BiInS (bismuth indium sulfide) in C2/m | DFT-HSE06 | calculated energy band gap: 0.7 eV
ordered Mg₀.₅Cd₀.₂₅Zn₀.₂₅S in I4̄2m | DFT-HSE06 | calculated energy band gap: 3.4 eV
intermetallic InBi in P6̄m2, uniaxial strain ∥ [0001]: -1% | DFT-HSE06 | calculated energy band gap: 0.0 eV
Bi₂UO₆ (bismuth uranium oxide) in P3̄m1 | DFT-HSE06 | calculated energy band gap: 2.7 eV
intermetallic Sr₂Au₆In in Fm3̄m, at a pressure of 0.5 GPa | DFT-r2SCAN | calculated energy band gap: 0.0 eV
Cd2SeS in P3m1, 3 + 3 superlattice | DFT-HSE06 | calculated energy band gap: 1.6 eV
intermetallic NbRu₅Al₄ in P4/mmm, at a pressure of 6 GPa | DFT-HSE06 | calculated energy band gap: 0.0 eV
intermetallic NbVMn₂, (110)-oriented film, ca. 10 Å thick | DFT-PBEsol | calculated energy band gap: 0.0 eV
RhAsSe in P2₁3, at a pressure of 10 GPa | DFT-r2SCAN | calculated energy band gap: 1.2 eV
BiSn2S4 in R-3m | r²SCAN+rVV10 | calculated energy band gap: 0.0 eV
intermetallic CdZrZnSn in Pmmm | SOGGA | calculated energy band gap: 0.0 eV
ordered Mg₀.₄Zn₀.₆O in I4/mmm, +2% isotropic strain within the (001) plane | DFT-r2SCAN | calculated energy band gap: 2.2 eV [measured: Mg0.4Zn0.6O (alloy, wurtzite, P63mc): optical gap = 4.35 eV (film, 298 K, approximate, excitonic absorption edge, barrier layers, optical transmittance)]
ordered Rb₀.₅Na₀.₅BiTi₂O₆ in Amm2, using the KNaBi₂Ti₄O₁₂ cell parameters | DFT-PBEsol (remark: doubtful: it relaxed to a cell whose proportions differ from the given one's by over 8%) | calculated energy band gap: 2.4 eV
RbAgGaF₅ (rubidium silver gallium fluoride) in Pmmm | DFT-HSE06 | calculated energy band gap: 5.1 eV
Sr3As2 in P-3m1 | DFT-HSE06 | calculated energy band gap: 1.3 eV
Ba3Zn3N4 in C2/m | DFT-r2SCAN | calculated energy band gap: 0.9 eV
C₂H₆Hg in P2₁/c, using the C₂H₆Zn cell parameters | r²SCAN+D3(BJ) | calculated energy band gap: 4.5 eV
normal spinel MgAl₂O₄ | B3LYP | calculated energy band gap: 7.5 eV
In2TaNbO8 in P2 | evGW0@r²SCAN | calculated energy band gap: 5.3 eV
CsCdAlF₆ (cesium cadmium aluminum fluoride) in Imma | DFT-HSE06 | calculated energy band gap: 6.8 eV
Hg₂GeTe₄ in I4̄ | DFT-HSE06 | calculated energy band gap: 0.8 eV [measured: band gap = 0.4 eV (polycrystal, Goldsmid-Sharp estimate from the measured Seebeck maximum)]
HfTiTa8Mo2 in P-1 | DFT-HSE06 | calculated energy band gap: 0.0 eV
MnAuO3 in P21/m | DFT-HSE06 | calculated energy band gap: 2.8 eV
CsMgInAs2 in C2/m, (010) surface, 8.8 Å film | N12-SX | calculated energy band gap: 1.2 eV
Ag2Rh3O8 in C2/m | DFT-HSE06 | calculated energy band gap: 0.4 eV
Al₅O₃N₃ in Pmm2 | GW (G0W0@r²SCAN) | calculated energy band gap: 6.3 eV
intermetallic CaIrIn in Pnma | DFT-r2SCAN | calculated energy band gap: 0.0 eV
Na₂CdO₂ (sodium cadmium oxide) in I4/mmm | TM | calculated energy band gap: 1.2 eV
RbAuThTe₃ (rubidium gold thorium telluride) in Cmcm | DFT-HSE06 | calculated energy band gap: 1.5 eV
BiNi₂Au₅O₁₂ (bismuth nickel gold oxide) in Cm | r²SCAN+U | calculated energy band gap: 0.4 eV
tetragonal double perovskite Sr₂GaSbO₆ | DFT-HSE06 | calculated energy band gap: 3.2 eV [measured: band gap = 3.52 eV (powder, 295 K, diffuse reflectance)]
RbSb₂(PO₄)(SO₄)₂ in P1̄ | DFT-HSE06 | calculated energy band gap: 5.6 eV